Within HSE06, Sc2IBr3 in #12 is found to have a theoretical minimum vertical gap between the valence and conduction bands of 0.64 eV and a theoretical band gap including spin-orbit coupling of 0.64 eV.
Within HSE06, LiGaCl4 in #14 is found to have a theoretical minimum vertical gap between the valence and conduction bands of 6.06 eV and a theoretical band gap including spin-orbit coupling of 6.04 eV.
Within r2SCANh, ScGaO3 in #148 is found to have a theoretical minimum vertical gap between the valence and conduction bands of 5.98 eV, a density of 5.12 g cm⁻³ and a formation energy ΔEcp relative to the most competing phases of 57 meV atom⁻¹.
Within r2SCAN, apatite-type Ba5V3O12F is found to have a theoretical minimum vertical gap between the valence and conduction bands of 4.47 eV.
KNaSb2O4 in #5 was studied in HSE06, where its theoretical minimum vertical gap between the valence and conduction bands equals 3.07 eV, its theoretical band gap including spin-orbit coupling equals 2.99 eV and its theoretical lowest direct bandgap including spin-orbit interaction equals 3.06 eV.
Within HSE06, C21H40N8O11 in #1 is found to have a theoretical minimum vertical gap between the valence and conduction bands of 5.94 eV and a theoretical band gap including spin-orbit coupling of 5.94 eV.
Within r2SCAN+rVV10, C6H7ClIN in #29 is found to have a theoretical minimum vertical gap between the valence and conduction bands of 3.88 eV and a theoretical band gap including spin-orbit coupling of 3.74 eV.
Within HSE06, NaBa4B10O18ClF2 in #14 is found to have a theoretical minimum vertical gap between the valence and conduction bands of 6.69 eV and a theoretical band gap including spin-orbit coupling of 6.69 eV.
Within HSE06, CuAlGeSe4 in #82 is found to have a theoretical minimum vertical gap between the valence and conduction bands of 2.09 eV and a theoretical band gap including spin-orbit coupling of 2.00 eV. In the lab, CuAlGeSe4 (tetragonal) shows a band gap of 2.25 eV.
Ca2BN2Cl in Pnma was studied in HSE06, where its theoretical minimum vertical gap between the valence and conduction bands equals 4.60 eV and its theoretical band gap including spin-orbit coupling equals 4.56 eV. When it is measured, the band gap is 3.99 eV (powder, diffuse reflectance).
Within r2SCAN, Nd5As2O10Cl in C2/m (remark: 4f levels left out) is found to have a theoretical minimum vertical gap between the valence and conduction bands of 3.70 eV.
Within GW (G0W0@r2SCAN), HfOS in #198 is found to have a theoretical minimum vertical gap between the valence and conduction bands of 5.11 eV, a quasiparticle residue at the top of the valence band of 0.79, a quasi-particle pole strength at the conduction band bottom of 0.81, a theoretical band gap including spin-orbit coupling of 4.26 eV and a theoretical lowest direct bandgap including spin-orbit interaction of 5.04 eV.
K2CeI6 in R-3 was studied in HSE06, where its theoretical minimum vertical gap between the valence and conduction bands equals 2.06 eV, its theoretical band gap including spin-orbit coupling equals 1.73 eV and its theoretical lowest direct bandgap including spin-orbit interaction equals 1.88 eV.
Within HSE06, La3NiGaS7 in #173 is found to have a theoretical minimum vertical gap between the valence and conduction bands of 3.06 eV.
Within HSE06, SrGeSe2 in #26 is found to have a theoretical minimum vertical gap between the valence and conduction bands of 1.23 eV and a theoretical band gap including spin-orbit coupling of 1.11 eV.
Within r2SCAN+rVV10, SrGe2F6 in #12 is found to have a theoretical minimum vertical gap between the valence and conduction bands of 4.67 eV.
Within HSE06, KTbSnCl6 in #163 (remark: 4f levels left out) is found to have a theoretical minimum vertical gap between the valence and conduction bands of 4.98 eV, a theoretical band gap including spin-orbit coupling of 4.75 eV and a theoretical lowest direct bandgap including spin-orbit interaction of 4.81 eV.
Within r2SCAN, ZnFe2S3 in #36 is found to have a theoretical minimum vertical gap between the valence and conduction bands of 0.36 eV.
Within r2SCAN, CuPaS3 in #63 is found to have a theoretical minimum vertical gap between the valence and conduction bands of 0.41 eV and a theoretical band gap including spin-orbit coupling of 0.12 eV.
ferruccite (NaBF4) in Cmcm was studied in r2SCANh, where its theoretical minimum vertical gap between the valence and conduction bands equals 10.50 eV.
Na2Pd3O7 in #2 was studied in HSE06, where its theoretical minimum vertical gap between the valence and conduction bands equals 2.79 eV and its theoretical band gap including spin-orbit coupling equals 2.74 eV.
Within HSE06, CuAl3As2Se2 in P-4m2 is found to have a theoretical minimum vertical gap between the valence and conduction bands of 2.03 eV.
Cu2V2O7 in #12 was studied in HSE06, where its theoretical minimum vertical gap between the valence and conduction bands equals 3.53 eV.
Mg2InSbN4 in Pc was studied in HSE06, where its theoretical minimum vertical gap between the valence and conduction bands equals 2.34 eV.
Within HSE06, BaZnSbF7 in #14 is found to have a theoretical minimum vertical gap between the valence and conduction bands of 5.94 eV, a theoretical band gap including spin-orbit coupling of 5.85 eV and a theoretical lowest direct bandgap including spin-orbit interaction of 5.88 eV.
Within r2SCAN+U, Fe3O2F2 in Pmma is found to have a theoretical minimum vertical gap between the valence and conduction bands of 1.50 eV.
C8H18Cl4Si2 in P-1 was studied in HSE06, where its theoretical minimum vertical gap between the valence and conduction bands equals 5.59 eV and its theoretical band gap including spin-orbit coupling equals 5.56 eV.
pyrite PtN2 was studied in HSE06, where its theoretical minimum vertical gap between the valence and conduction bands equals 2.73 eV, its theoretical band gap including spin-orbit coupling equals 2.44 eV and its theoretical lowest direct bandgap including spin-orbit interaction equals 2.73 eV.
H5As3O10 in #2 was studied in r2SCAN+rVV10, where its theoretical minimum vertical gap between the valence and conduction bands equals 4.22 eV.
Within HSE06, Zn2InTaN4 in I-42m is found to have a theoretical minimum vertical gap between the valence and conduction bands of 3.56 eV and a theoretical band gap including spin-orbit coupling of 2.90 eV.
Within HSE06, W2SeS3 in #156 is found to have a theoretical minimum vertical gap between the valence and conduction bands of 1.89 eV.
Within r2SCAN+rVV10, C14H18N2OS in #2 is found to have a theoretical minimum vertical gap between the valence and conduction bands of 3.12 eV.